Calculated properties

[DFT (r2SCAN)] PtBaO3 in P6_3mc, No. 186, temp. 300 K: median group velocity of heat-carrying phonons along the direction of lowest thermal conductivity = 1.5 km/s, median heat-carrier lifetime in the least thermally conductive direction = 8.5 ps
[DFT-PBEsol] Al3In2P4As in R3m, No. 160: computed VBM–CBM gap = 0.60 eV
[DFT (r2SCAN)] Al11Co4 in P-1, No. 2: elastic modulus c44 = 55.9 GPa, elastic modulus c55 = 66.0 GPa, elastic modulus c66 = 79.8 GPa, elastic modulus c14 = -8.1 GPa, elastic modulus c15 = -5.8 GPa, elastic modulus c16 = -11.5 GPa
[DFT (LDA)] Ge3Si5 in P-4m2, Al substituting for Si (next to 2 Ge and 2 Si), 1 in 20 (remark: doubtful: it includes the strain energy of another functional's geometry): ΔE_sub = 0.61 eV
[r²SCAN+rVV10] Ge(100) with an orthorhombic SrZrO3(010) overlayer (remark: this method missed its lab check): valence band offset of the film with respect to the substrate = -2.71 eV, conduction band offset of the film with respect to the substrate = 1.21 eV
[DFT (r2SCAN)] ZnRu2Mo in Fm-3m, No. 225: bulk modulus B = 264 GPa
[DFT (r2SCAN)] Sn2Y3Mg in P4/mmm, No. 123, in the MgY3Ga2 lattice: density of states N(E) averaged over approximately E_F ± 0.2 eV = 0.486 states/eV per atom, C11 = 77.68 GPa, C12 = 94.76 GPa, C13 = 76.65 GPa, C33 = 105.9 GPa, C44 = 26.32 GPa
[DFT (r2SCAN)] Be12Co in I4/mmm, No. 139: wavelength at the reflectance minimum = 570 nm, R_min at the reflectivity dip = 46 %
[DFT (r2SCAN)] K2Na2BeP2 in C2/m: magnetic moment = 0.00 μB per atom
[DFT (r2SCAN)] Au2CaSr3 in C2/m, No. 12: bandgap calculated with spin–orbit coupling (SOC) = 0.00 eV
[hybrid DFT (HSE06)] Na2Ag2USe4 in C2/m: computed VBM–CBM gap = 1.85 eV
[rev-vdW-DF2] TiHfBr3Cl3 in P31m, No. 157, 1/1 superlattice: E_f = -1.72 eV atom⁻¹
[r²SCAN with HSE06 band edges] wurtzite-derived Mg2PN3, Cu substituting for Mg (CuMg), growth conditions giving the lowest defect formation energy: formation energy with the Fermi level at midgap = 1.40 eV
[EAM (force field)] TaMo4 in I4/mmm: volume = 16.0 Å³/atom
[DFT (r2SCAN)] Rh4NiY5 in P4/mmm, No. 123: Im ε_inter at ħω = 3 eV = 10, Im ε_inter at ħω = 5 eV = 8.8
[DFT (r2SCAN)] Am3AlFeS7 in P6_3, No. 173: volume = 21.8 Å³/atom
[a dielectric-dependent hybrid with spin–orbit coupling] PbZrxSn1−xO3 (x = 0.25)/SrZrxSn1−xO3 (x = 0.25) heterostructure on a (001) PbZr0.25Sn0.75O3 substrate (remark: this method failed a lab check: barrier for electrons): conduction band offset of the second layer with respect to the first layer = 0.303 eV
[DFT (r2SCAN)] NaSbO2F2 in P2_1/c, No. 14: Sb quadrupolar coupling constant C_Q (absolute value) = 115 MHz, highest pure quadrupole resonance frequency of antimony = 32.0 MHz
[DFT (r2SCAN)] TiZrAs in I4/mmm, No. 139: DOS(E_F) = 0.46 per eV per atom
[r²SCAN with spin–orbit coupling] Ca2SrBa3Te6 in C2/m, No. 12: undoped electrical conductivity over relaxation time at 900 K = 0.00034 ×10¹⁸ per Ω m s
[DFT (r2SCAN)] double perovskite IrYSr2O6 in Fm-3m, No. 225: highest pure quadrupole resonance frequency of oxygen = 1.05 MHz
[DFT (r2SCAN)] Sr2RaF6 in I4/mmm, No. 139: m_e* = 0.60 mₑ
[PET-OMAD-S (machine-learned potential)] Sn5S2SeTe2 in R-3m, +0.8% biaxial strain in the (0001) plane: E_strained − E_unstrained = 0.587 meV atom⁻¹, average in-plane stress (tensile positive) = 0.470 GPa
[DFT (r2SCAN)] CaGa2Al2Ti5N10 in P3m1: volume = 10.4 Å³/atom
[r²SCAN+U shifted to the HSE06 gap] Ac2CoPuO8 in P-1: refractive index at 589 nm in a direction 38° from the a axis = 2.14, n(589 nm) at 50° from the b axis = 2.49, refractive index at 28° from [001] at a wavelength of 589 nm = 2.54
[PET-MAD-S 1.6 (machine-learned potential)] BiLaRb2Te4 in P2/m, No. 10: lowest optical phonon frequency at Γ (imaginary shown as negative) = 33.74 cm^-1
[B3LYP] BaMnO3 in P63mc: volume = 14.1 Å³/atom; vs experiment: BaMnO3 (P63/mmc): volume = 13.54 Å³/atom (diffraction)
[HSEsol] Pt2S2SeTe in Cm, No. 8: density of states N(E) averaged over approximately E_F ± 0.4 eV = 0.104 states/eV per atom
[r²SCAN+rVV10] VAu2BaSe4 in I222, No. 23: volume = 26.9 Å³/atom
[vdW-DF3-opt1] In3AuLa in I4mm, No. 107: density of states N(E) averaged over approximately E_F ± 0.4 eV = 0.332 states/eV per atom
[r²SCAN+rVV10 with HSE06 band edges] MoMgTeO6 in P2_12_12, No. 18, N substituting for O (NO), 4c site (0.23, 0.17, 0.21) (remark: further charges may be stable): no-phonon line energy for electron trapping by the defect in charge state 0 = 2.80 eV, reorganisation energy λ for electron capture by a centre of charge 0 = 0.82 eV, average phonon energy ⟨ħω⟩ for electron trapping at a defect of charge 0 = 65 meV, Huang–Rhys factor S (lower bound, electron capture, q = 0) = 12.6, classical barrier for nonradiative electron capture in the 0 charge state = 1.19 eV, emission maximum assuming radiative electron capture by a center of charge 0 = 1.98 eV
[DFT (r2SCAN)] EuCaH2Br2 in P4mm, No. 99: in-plane electron effective mass m*_ab = 0.55 mₑ, c-axis electron effective mass = 2.3 mₑ